Simulation summary

## Sr2Zn4GaAl3 [P-4m2, no. 115]
DFT (r2SCAN) results
400–700 nm absorption cross section per volume of a sphere in water in the small-particle limit: 16 μm²/μm³
700–1350 nm absorption cross section per volume of a sphere in water in the small-particle limit: 7.1 μm²/μm³

## HfWMn2 [P4/mmm, no. 123]
DFT (r2SCAN) results
reflectance at 450 nm: 61 %
reflectance at 550 nm: 59 %
reflectance at 633 nm: 59 %
reflectance at 650 nm: 59 %

## ZrMo2Si6 [C222, no. 21]
DFT-PBEsol results
polycrystalline shear modulus in the Voigt-Reuss-Hill approximation: 139.0 GPa
aggregate Young's modulus Y (VRH): 334.3 GPa
Hill-averaged Poisson ratio: 0.203
longitudinal wave velocity of the polycrystalline aggregate: 7.957 km/s
polycrystalline shear wave velocity: 4.860 km/s
θD from elastic constants: 660.5 K

## In2SnBi2 [C2/m, no. 12]
r2SCAN+rVV10 results
remark: metallic, and in good metals electrons carry most of the heat
ratio of bulk to shear moduli (K/G): 6.00
compressional wave velocity: 2.55 km/s
shear wave velocity: 0.94 km/s
average elastic wave velocity vm: 1.07 km/s
characteristic Debye temperature Θ: 103 K
amorphous limit of the lattice thermal conductivity: 0.26 W m-1 K-1

## Mg3Pt2Au [P4/mmm]
PBEsol + spin-orbit coupling results
median phonon energy weighted by contribution to the resistivity at 77 K: 7.7 meV

## CoAuS2 [P63/mmc], at 300 K
DFT (r2SCAN) results
frequency ω at which the normalized cumulative κL of 100 nm grains reaches 50%: 146 cm-1
frequency ω at which the normalized cumulative κL of 100 nm grains reaches 90%: 252 cm-1

## CaAl4S7 [Pmn2_1, no. 31]
DFT (r2SCAN) results
C11: 51.5 GPa
C12: 12.8 GPa
C13: 6.4 GPa
C22: 57.7 GPa
C23: -0.1 GPa
C33: 50.9 GPa

## Cs2GeF2Br2Cl2 [Fmmm, no. 69]
r2SCAN+rVV10 results
remark: doubtful: it includes the strain energy of another functional's geometry
alloy formation enthalpy from the I4/mmm parent compounds Cs2GeF2Cl4 and Cs2GeF2Br4: 0.969 meV/atom

## ErNiSi2 [Cmcm, no. 63]
DFT (r2SCAN) results
C44: 93.3 GPa
C55: 76.0 GPa
C66: 81.4 GPa

## Zr2NbSb [Ama2, no. 40]
DFT-PBEsol results
formation enthalpy: -0.39 eV atom⁻¹

## Ba2PtIn3 [Cm]
DFT (r2SCAN) results
C44: 23.8 GPa
C55: 14.7 GPa
C66: 19.5 GPa
C15: -9.0 GPa
C25: 9.7 GPa
C35: -6.5 GPa

## Hf2Fe2Ir2GaAl [P-4m2], 193Ir Mössbauer spectrum
DFT (r2SCAN) results
iridium isomer shift referenced to metallic iridium: 0.64 mm/s

## Ti3SiC2 [P63/mmc]
DFT (r2SCAN) results
axial thermal expansivity (1/a)(da/dT) at room temperature: 6.8 ppm/°C
coefficient of linear thermal expansion (CLTE) parallel to b at room temperature: 6.8 ppm/°C
linear thermal expansion coefficient along the c axis at room temperature: 7.6 ppm/°C
measured: linear thermal expansion coefficient 8.9 10⁻⁶/K (powder, in the basal plane, 298 to 1073 K, high-temperature X-ray diffraction), linear thermal expansion coefficient 9.3 10⁻⁶/K (312 MAX phase, along c, high-temperature diffraction)

## Rh9BiP5 [P1, no. 1], middle pair
HISS results
density of states within about 0.4 eV of the Fermi energy: 0.227 states/eV per atom

## La3CdAl3Ge2 [P-62m, no. 189]
DFT (r2SCAN) results
density of states within about 0.2 eV of the Fermi energy: 0.333 states/eV per atom

## cubic AlP(100)/tetragonal Ga2AsP(001) [zincblende (100)], coincidence cell 4
r2SCAN+rVV10 with dielectric-dependent hybrid r2SCAN band edges results
remark: not checked against measurements
valence band discontinuity ΔEv (positive if higher in the film): -1.05 eV
conduction band discontinuity ΔEc (positive if higher in the film): -0.35 eV

## Sr3Sn2O7 [Cmc21]
DFT (r2SCAN) results
G-modulus: 65 GPa
modulus of elasticity: 169 GPa

## La12Ir6In [Im-3]
DFT (r2SCAN) results
principal component of the electric field gradient at the lanthanum site: -8.56 ×10²¹ V/m²
magnitude of the La quadrupole coupling constant: 42.6 MHz
highest zero-field quadrupole resonance frequency of the La nuclei: 8.53 MHz
principal component of the electric field gradient at the indium site: 0.00 ×10²¹ V/m²

## NiSe2 [P-3m1]
r2SCAN+rVV10 results
ρ: 6.64 g/cm3
cohesive energy (E_coh): 3.78 eV atom⁻¹
N(EF): 0.432 per eV per atom
measured: NiSe2 (Pa-3): density 6.7948 g/cm³ (300 K)

## AgBSe2 [I-42d, no. 122]
AFQMC on cohesion (against r2SCAN) results
ΔE_coh (AFQMC − DFT): 0.03 eV atom⁻¹

## MnNi2Au [P4/mmm, no. 123]
r2SCAN + spin-orbit coupling results
MAE per unit volume: 0.65 MJ/m³
E_MAE: 0.071 meV per magnetic atom
μ₀H_K: 1.4 T
magnetic hardness parameter √(K/(μ₀M_s²)): 0.77
theoretical maximum energy product: 277 kJ/m³
total spin magnetisation (μ₀M_spin): 1.18 T

## Ti4Nb2C3S3 [C2/c, no. 15]
DFT (r2SCAN) results
remark: metallic, and in good metals electrons carry most of the heat
ratio of bulk to shear moduli (K/G): 1.43
compressional wave velocity: 8.26 km/s
shear wave velocity: 4.97 km/s
average elastic wave velocity vm: 5.50 km/s
characteristic Debye temperature Θ: 698 K
amorphous limit of the lattice thermal conductivity: 1.8 W m-1 K-1

## Ba2NiCuSb2 [P-6m2, no. 187]
r2SCAN+rVV10 results
imaginary part of the dielectric constant due to interband transitions at 3 eV: 6.7
imaginary part of the dielectric constant due to interband transitions at 5 eV: 6.8

## Mg2InGa2 [P4/mbm, no. 127]
DFT (r2SCAN) results
In 5s partial density of states at the Fermi level per eV per In atom: 0.12
In 5p partial density of states at the Fermi level per eV per In atom: 0.35
Ga 4s partial density of states at the Fermi level per eV per Ga atom: 0.097
Ga 4p partial density of states at the Fermi level per eV per Ga atom: 0.40

## Ca3Cu2Zn2As4 [P-3m1]
r2SCAN shifted to the HSE06 gap results
n(0): 3.28
electronic dielectric constant: 10.7
real refractive index (589 nm): 3.94
birefringence Δn at long wavelengths: 0.210
birefringence at a wavelength of 589 nm: 0.306
direct optical absorption onset E_onset at 1 μm⁻¹: 1.74 eV

## CuZnPtO4 [Imma, no. 74], at 600 K
DFT (r2SCAN) results
frequency at 50% cumulative lattice thermal conductivity: 60 cm-1
frequency at 90% cumulative lattice thermal conductivity: 155 cm-1

## In4Se3S [P63mc]
AMSET without the carriers' screening of phonons (r2SCAN's bands fitted to HSE06's, with spin-orbit coupling) results
p-type Seebeck coefficient S (10¹⁹ cm⁻³, 600 K, AMSET): 337 μV/K
hole POP scattering rate at 600 K (undoped crystal): 112.3 per ps

## CuAuGa2O4 [P-6m2, no. 187], Cr dopant on a Cu site
hybrid DFT (HSE06) results
(+/0) thermodynamic transition level above the valence band edge: 0.68 eV
(+/0) thermodynamic transition level below the conduction band edge: 0.81 eV

## full-Heusler Ru2TiGe, electron carriers
r2SCAN + spin-orbit coupling results
remark: The undoped crystal's own electrons and holes change the coefficient by 10 μV/K or more up to 10¹⁹ per cm³ at 300 K, up to 10²⁰ at 600 K and up to 10²¹ at 900 K, and the second set's often at heavier doping and lower temperature too. Those values, of which some even have their sign reversed, hang on the gap, and on giving electrons and holes the same relaxation time. HSE06 gives these bands a gap of 0.69 eV
maximum S²σ/τ at room temperature for abs(S) ≥ 100 μV/K: 8.3 ×10¹⁰ W/(m K² s)

## cubic MgS(100)/orthorhombic Ca2Si(001) interface
r2SCAN+rVV10 results
ideal work of separation (W_sep): 0.775 J/m²
minimum atom–atom distance between film and substrate: 2.73 Å
interface dipole: 0.403 eV

## Nb4Si3GeTe4 [I-42m]
DFT (LDA) results
computed band gap Eg: 0.00 eV

## AlVO4 [I-4, no. 82], N dopant on an O site, in the growth that favours it most
r2SCAN with HSE06 band edges results
E_form at the VBM (q = +1): 3.41 eV
E_form at the VBM (q = 0): 4.67 eV
E_form at the VBM (q = -1): 7.62 eV